First-principles data

Crystal  Space group  Case  Functional  Remark  Result  experiment
SrS(100) on SnO₂(100)  -  -  r²SCAN+rVV10 with HSE06 band edges  -  band offset VBM(SrS) − VBM(SnO₂) 2.46 eV; band offset CBM(SrS) − CBM(SnO₂) 3.03 eV  -
cobalt manganese telluride (CoMnTe₂)  P-4m2, no. 115  -  r²SCAN+rVV10  -  incompressibility 20 GPa  -
La₅Ga₃ intermetallic  I4/mcm, no. 140  -  DFT-r2SCAN  -  volume magnetization μ0M 0.076 T; spin polarisation P(EF) 6 %  -
Ti₈In₁₉Hg intermetallic  Cmmm, no. 65  -  DFT-r2SCAN  doubtful: the average over energy may be far from the value at the Fermi level itself, and can even change the other way  near-Fermi-level density of states (DOS, window half-width ≈ 0.4 eV) 0.657 states/eV per atom  -
Ba₃Mg₉Ag₂ intermetallic  Immm, no. 71  -  DFT-r2SCAN  -  PDOS(EF) of barium 5d orbitals per eV per atom of Ba 1.20; PDOS(EF) of silver 4d orbitals per eV per atom of Ag 0.025  -
Ba₂La₃Cu₂CmO₁₀  Amm2, no. 38  -  r²SCAN+U  -  ΔE_hull 2 meV/atom; ρ 7.52 g/cm^3; net magnetic moment 5 μB per formula unit; spin-orbit-corrected formation energy per atom -2.931 eV/atom  -
Y3IrCuNiAl3  P-6  -  SevenNet-0 (machine-learned potential)  -  mean atomic volume 19.1 Å3/atom  -
strontium silver phosphide (SrAgP)  P6₃/mmc, no. 194  missing P atom (VP), in the growth that favours it most  r²SCAN with HSE06 band edges  -  formation energy ΔEf with the Fermi level at the center of the bandgap 1.81 eV  -
Y8Sn3GeTe4  R-3m  -  r²SCAN+rVV10  -  Vzz at the Sn nucleus 1.96 ×10²¹ V/m²; Sn-site field-gradient asymmetry parameter 0.58; Vzz at the Ge nucleus 1.08 ×10²¹ V/m²; Ge-site field-gradient asymmetry parameter 0.00; absolute value of eQV_zz/h at the germanium nucleus 5.11 MHz; highest-frequency Ge NQR line 0.851 MHz  -
lithium lead magnesium oxide (Li₂PbMgO₄)  I-4m2, no. 119  -  DFT-r2SCAN  -  ΔE_hull 11 meV/atom; crystal binding energy relative to isolated atoms 4.30 eV/atom; ρ 6.17 g/cm^3; spin-orbit-corrected formation energy per atom -1.889 eV/atom  -
ZrAuCd₂ intermetallic  P4/mmm, no. 123  -  WC  -  near-Fermi-level density of states (DOS, window half-width ≈ 0.2 eV) 0.827 states/eV per atom; average electron speed at the Fermi level 4.344 10⁵ m/s  -
RbAuCl₄ (rubidium tetrachloroaurate)  C2/c, no. 15  -  r²SCAN+rVV10  -  ΔE_hull 0.0 meV/atom; crystal binding energy relative to isolated atoms 2.83 eV/atom; ρ 4.18 g/cm^3; spin-orbit-corrected formation energy per atom -1.194 eV/atom  density = 3.95 g/cm³, formation enthalpy = -614 kJ/mol, or -1.06 eV/atom (isoperibol solution calorimetry)
Na2Tm2B2TeO10  P21/c  -  DFT-r2SCAN  -  electron effective mass along a direction 4° from the reciprocal axis c* 0.59 mₑ; electron effective mass along b 0.67 mₑ; electron effective mass me* at 4° from a 0.93 mₑ  -
Cu₄Au₂Al intermetallic  Cmmm, no. 65  -  DFT-r2SCAN  -  width of the hyperbolic region 0.00 eV; mean ε2 over 800–2500 nm (interband only, no Drude term) 44  -
rubidium scandium uranium sulfide (Rb₃ScU₂S₆)  C2/m, no. 12  -  r²SCAN+rVV10  -  electron occupation of the 3p subshell per sulfur atom 4.8; DOS-weighted average of E − EF over occupied S 3p states -3.86 eV  -
KLi2As  Pmmn  -  r²SCAN+SOC  -  intrinsic electrical conductivity divided by the relaxation time at 600 K 4.7e-05 ×10¹⁸ per Ω m s; intrinsic electrical conductivity divided by the relaxation time at 900 K 0.0039 ×10¹⁸ per Ω m s  -
BaPdI₄O₁₂  P1, no. 1  -  DFT-PBE  -  ΔEf -0.69 eV/atom  -
cobalt titanium telluride (CoTiTe₂)  Cmce, no. 64  -  r²SCAN+rVV10  -  absolute value of eQV_zz/h at the titanium nucleus 27.5 MHz; highest-frequency Ti NQR line 5.89 MHz  -
GaAgGeSe₄  I-4, no. 82  -  r²SCAN+rVV10  -  average QTAIM charge of Ag 0.32 e; average QTAIM charge of Ga 1.06 e; average QTAIM charge of Ge 1.02 e; average QTAIM charge of Se -0.60 e  -
Ga₂ZnCuSi₃BN₈  Pc, no. 7  -  DD-RSH-CAM with spin-orbit coupling  -  calculated Eg^dir − Eg (DD-RSH-CAM) 0.05 eV  -
C₁₇H₁₄Cl₂N₂O₂  P-1, no. 2  -  r²SCAN+rVV10 shifted to the HSE06 gap  -  static refractive index n(0) 2.00; electronic dielectric constant 3.99; refractive index at 589 nm 2.43; optical anisotropy Δn in the long-wavelength limit 0.720; birefringence value (Δn) at λ = 589 nm 1.571; absorption threshold for vertical transitions at α = 1 μm⁻¹ 2.18 eV  -
ThRhPd₂ intermetallic  Pmma, no. 51  no spin  r²SCAN+rVV10  -  ρ 12.78 g/cm^3; crystal binding energy relative to isolated atoms 6.14 eV/atom; DOS(EF) 0.549 per eV per atom  -
B11 AgTi  -  +1.2% shear strain between [100] and [001]  MACE-MPA-0 (machine-learned potential)  without LO-TO splitting  highest phonon wavenumber at q = 0 (without LO–TO splitting) 281 1/cm  -
Mg₈In₂Ga intermetallic  Immm, no. 71  -  DFT-r2SCAN  -  stiffness matrix element C44 24.6 GPa; stiffness matrix element C55 13.8 GPa; stiffness matrix element C66 29.2 GPa  -
a-TeO (atomic ratio Te:O = 33.3:66.7)  -  substitutional Ni on the Te site (NiTe), mean over sites  DFT-r2SCAN  the same calculation in HSE06 failed its lab check; a learned potential made the glass  trap level Et − Ev (+/0) 0.71 eV; trap level Et − Ev (0/−) 1.26 eV; trap level Et − Ev (−/2−) 0.84 eV; trap level Et − Ev (2−/3−) 2.51 eV; trap level Et − Ev (0/2−) 1.05 eV  -
HgLiAgSiSe₄  I-4, no. 82  -  mBJ  -  calculated minimum direct band gap 1.598 eV  -
silver copper tantalum sulfide (AgCu₂TaS₄)  P-42m, no. 111  -  DFT-r2SCAN  -  Vzz at the Ta nucleus 12.5 ×10²¹ V/m²; Ta-site field-gradient asymmetry parameter 0.00; absolute value of eQV_zz/h at the tantalum nucleus 958 MHz; highest-frequency Ta NQR line 205 MHz; Vzz at the S nucleus -3.90 ×10²¹ V/m²; S-site field-gradient asymmetry parameter 0.16  -
barium cerium beryllium phosphide (Ba₂CeBe₂P₄)  C2/m, no. 12  -  DFT-HSE06  -  calculated Eg^dir 1.34 eV; calculated band gap in the presence of spin-orbit coupling 0.96 eV  -
MgPd₄Pt₄ intermetallic  I4/mmm, no. 139  -  DFT-r2SCAN  -  Vzz at the Mg nucleus 0.22 ×10²¹ V/m²; Mg-site field-gradient asymmetry parameter 0.00; absolute value of eQV_zz/h at the magnesium nucleus 1.04 MHz; highest-frequency Mg NQR line 0.311 MHz; Vzz at the Pd nucleus 1.39 ×10²¹ V/m²  -
MgRh₅Ga₄ intermetallic  P4/mmm, no. 123  -  DFT-r2SCAN  -  electron occupation of the 4d subshell per rhodium atom 8.5; DOS-weighted average of E − EF over occupied Rh 4d states -2.91 eV; electron occupation of the 4s subshell per gallium atom 1.0; DOS-weighted average of E − EF over occupied Ga 4s states -8.04 eV; electron occupation of the 4p subshell per gallium atom 2.1; DOS-weighted average of E − EF over occupied Ga 4p states -4.63 eV  -
Rb3VTeSe3  R3m  -  r²SCAN+rVV10  -  Vzz at the Rb nucleus -4.44 ×10²¹ V/m²; Rb-site field-gradient asymmetry parameter 0.20; absolute value of eQV_zz/h at the rubidium nucleus 14.3 MHz; highest-frequency Rb NQR line 7.21 MHz; Vzz at the V nucleus 1.40 ×10²¹ V/m²; V-site field-gradient asymmetry parameter 0.00  -
amorphous B66Ba17Si17 oxide  -  -  DFT-r2SCAN  a learned potential made the glass  static dielectric constant ε0 6.568  -